CaPt5 in P6/mmm; DFT (PBEsol); DOS near E_F (about ±0.2 eV): 0.573 states/eV per atom; ħω_p (directional average): 5.042 eV; intraband plasma energy for polarisation parallel to the basal plane: 4.683 eV; intraband plasma frequency ω_p (E ∥ c): 5.692 eV; orientationally averaged ρλ figure of merit: 11.68 10⁻¹⁶ Ω m²; basal-plane resistivity scaling figure of merit (ρ_0λ): 14.18 10⁻¹⁶ Ω m²
Ni2Si in I4/mmm; DFT (PBEsol); DOS near E_F (about ±0.2 eV): 0.413 states/eV per atom; Fermi-surface average of v_F: 6.417 10⁵ m/s; ħω_p (directional average): 6.661 eV; intraband plasma energy for polarisation parallel to the basal plane: 5.668 eV; intraband plasma frequency ω_p (E ∥ c): 8.298 eV; orientationally averaged ρλ figure of merit: 8.781 10⁻¹⁶ Ω m²; vs measured: Ni2Si (Pnma): plasma energy 2.4 eV (optical)
Ga3PN2 in I-4m2; DFT-LDA (remark: doubtful); DOS near E_F (about ±0.2 eV): 0.018 states/eV per atom
LaB6 in Pm-3m, uniaxially strained by +3% along [001], zero transverse strain; DFT (PBE); DOS near E_F (about ±0.2 eV): 0.122 states/eV per atom
Sr2N in R-3m, in the Ca2N lattice; DFT (PBEsol); DOS near E_F (about ±0.2 eV): 0.359 states/eV per atom; Fermi-surface average of v_F: 4.139 10⁵ m/s; ħω_p (directional average): 2.728 eV; intraband plasma energy for polarisation parallel to the basal plane: 3.139 eV; intraband plasma frequency ω_p (E ∥ c): 1.617 eV; orientationally averaged ρλ figure of merit: 29.09 10⁻¹⁶ Ω m²
cubic ReO3, [110] axis strained uniaxially by -2.25%; DFT (PBE) (remark: doubtful); DOS near E_F (about ±0.2 eV): 0.217 states/eV per atom
AlB2-type YB2; DFT (PBEsol); DOS near E_F (about ±0.2 eV): 0.331 states/eV per atom; Fermi-surface average of v_F: 5.991 10⁵ m/s; Hill shear modulus: 161.2 GPa; Hill-averaged Young's modulus: 368.9 GPa; single-crystal elastic constant C11: 382.5 GPa; single-crystal elastic constant C12: 47.71 GPa
ScZn in Fd-3m; DFT (PBEsol); DOS near E_F (about ±0.2 eV): 1.481 states/eV per atom; Fermi-surface average of v_F: 1.955 10⁵ m/s; ħω_p (directional average): 3.316 eV; orientationally averaged ρλ figure of merit: 12.87 10⁻¹⁶ Ω m²
bcc Li; PBE+D3(BJ); DOS near E_F (about ±0.2 eV): 0.480 states/eV per atom; Fermi-surface average of v_F: 8.378 10⁵ m/s; ħω_p (directional average): 6.715 eV; orientationally averaged ρλ figure of merit: 9.442 10⁻¹⁶ Ω m²; vs measured: plasma energy 6.4 eV (by fitting optical data)
InBAs2 in P-4m2, +4.5% equibiaxial strain in (001), other strain components zero; PBEsol+D3(BJ); DOS near E_F (about ±0.2 eV): 0.044 states/eV per atom; energy relative to the unstrained structure: 39.92 meV atom⁻¹; average in-plane stress (tensile positive): 6.817 GPa
δ-WC; DFT-LDA; DOS near E_F (about ±0.2 eV): 0.150 states/eV per atom; Fermi-surface average of v_F: 5.349 10⁵ m/s
Ag2CuTi in P3m1; DFT (PBEsol); DOS near E_F (about ±0.2 eV): 0.562 states/eV per atom; Fermi-surface average of v_F: 4.489 10⁵ m/s; Hill shear modulus: 31.17 GPa; Hill-averaged Young's modulus: 86.31 GPa; single-crystal elastic constant C11: 163.6 GPa; single-crystal elastic constant C12: 116.4 GPa
niggliite (PtSn); DFT (PBEsol); DOS near E_F (about ±0.2 eV): 0.359 states/eV per atom; Fermi-surface average of v_F: 10.53 10⁵ m/s; ħω_p (directional average): 7.285 eV; intraband plasma energy for polarisation parallel to the basal plane: 7.953 eV; intraband plasma frequency ω_p (E ∥ c): 5.717 eV; orientationally averaged ρλ figure of merit: 10.08 10⁻¹⁶ Ω m²
TiMo3 in Cmmm; DFT (PBEsol); DOS near E_F (about ±0.2 eV): 0.873 states/eV per atom; Fermi-surface average of v_F: 4.550 10⁵ m/s; Hill shear modulus: 93.54 GPa; Hill-averaged Young's modulus: 247.2 GPa; ħω_p (directional average): 6.650 eV; orientationally averaged ρλ figure of merit: 6.770 10⁻¹⁶ Ω m²
Ru3Pt in Imm2; DFT-LDA; DOS near E_F (about ±0.2 eV): 1.057 states/eV per atom; Fermi-surface average of v_F: 3.983 10⁵ m/s
AlP2 in P6/mmm; PW91; DOS near E_F (about ±0.2 eV): 0.392 states/eV per atom; Fermi-surface average of v_F: 11.73 10⁵ m/s
CuCd4As3 in P-6m2; DFT-LDA; DOS near E_F (about ±0.2 eV): 0.329 states/eV per atom
TiCo in Pm-3m, ε_biax = -1.5% in the (001) plane; DFT-LDA; DOS near E_F (about ±0.2 eV): 1.357 states/eV per atom; Fermi-surface average of v_F: 3.097 10⁵ m/s; largest atomic spin magnetic moment: 0.000 μ_B
rocksalt LuS in Fm-3m, ε_biax = -0.75% in the (001) plane; r2SCAN meta-GGA; DOS near E_F (about ±0.2 eV): 0.395 states/eV per atom; Fermi-surface average of v_F: 9.743 10⁵ m/s; ħω_p (directional average): 7.471 eV; intraband plasma energy for polarisation parallel to the basal plane: 7.495 eV; intraband plasma frequency ω_p (E ∥ c): 7.423 eV; orientationally averaged ρλ figure of merit: 9.299 10⁻¹⁶ Ω m²
CdTe in P63/mmc; DFT (PBE); DOS near E_F (about ±0.2 eV): 0.210 states/eV per atom; Fermi-surface average of v_F: 4.539 10⁵ m/s; total energy per atom referenced to the wurtzite (B4) structure: 199.9 meV atom⁻¹
B2 RhAl in Pm-3m, external pressure of 6 GPa; AM05; DOS near E_F (about ±0.2 eV): 0.246 states/eV per atom; Fermi-surface average of v_F: 5.974 10⁵ m/s; ħω_p (directional average): 4.978 eV; orientationally averaged ρλ figure of merit: 16.92 10⁻¹⁶ Ω m²
AlV in P-6m2, (11-20) surface, 4.1 Å film; DFT (PBE); DOS near E_F (about ±0.2 eV): 0.969 states/eV per atom
body-centered cubic Na, ε_biax = -0.5% in the (110) plane; rVV10; DOS near E_F (about ±0.2 eV): 0.442 states/eV per atom; Fermi-surface average of v_F: 10.92 10⁵ m/s; ħω_p (directional average): 6.178 eV; orientationally averaged ρλ figure of merit: 13.55 10⁻¹⁶ Ω m²; vs measured: unstrained Na (bcc, Im-3m): plasma energy 5.71 eV (optical)
Hf2Pd in I4/mmm, in the Hf2Au lattice; DFT (PBEsol); DOS near E_F (about ±0.2 eV): 0.773 states/eV per atom; Fermi-surface average of v_F: 3.840 10⁵ m/s; ħω_p (directional average): 4.447 eV; intraband plasma energy for polarisation parallel to the basal plane: 4.282 eV; intraband plasma frequency ω_p (E ∥ c): 4.760 eV; orientationally averaged ρλ figure of merit: 12.04 10⁻¹⁶ Ω m²
PtNiGeSi in P4mm, (1 1 0) slab, film thickness 9.5 Å; DFT (PBEsol); DOS near E_F (about ±0.2 eV): 0.244 states/eV per atom
BaSrCuO3 in Imm2; DFT (PBEsol); DOS near E_F (about ±0.2 eV): 0.119 states/eV per atom
C15 ZrZn2; DFT (PBEsol); DOS near E_F (about ±0.2 eV): 1.234 states/eV per atom; ħω_p (directional average): 3.998 eV; orientationally averaged ρλ figure of merit: 9.781 10⁻¹⁶ Ω m²
IrPdSi2 in Pmn21, ε_biax = +3% in the (001) plane; r2SCAN meta-GGA; DOS near E_F (about ±0.2 eV): 0.162 states/eV per atom; energy relative to the unstrained structure: 26.15 meV atom⁻¹; average in-plane stress (tensile positive): 9.170 GPa
VSiCSn in R3m; rev-vdW-DF2; DOS near E_F (about ±0.2 eV): 0.770 states/eV per atom; spin polarization near E_F: 17.57 %; largest atomic spin magnetic moment: 1.470 μ_B
LaNi2P2 in I4/mmm; DFT (PBE); DOS near E_F (about ±0.2 eV): 0.358 states/eV per atom
MnCo3 in Pmmm, (1 1 0) slab, film thickness 6.1 Å; r2SCAN meta-GGA; DOS near E_F (about ±0.2 eV): 0.812 states/eV per atom; spin polarization near E_F: -65.54 %; largest atomic spin magnetic moment: 3.875 μ_B
B2 ScRu in Pm-3m, ε_biax = +1% in the (001) plane; r2SCAN meta-GGA; DOS near E_F (about ±0.2 eV): 0.812 states/eV per atom; Fermi-surface average of v_F: 5.770 10⁵ m/s; ħω_p (directional average): 7.528 eV; intraband plasma energy for polarisation parallel to the basal plane: 7.502 eV; intraband plasma frequency ω_p (E ∥ c): 7.579 eV; orientationally averaged ρλ figure of merit: 6.560 10⁻¹⁶ Ω m²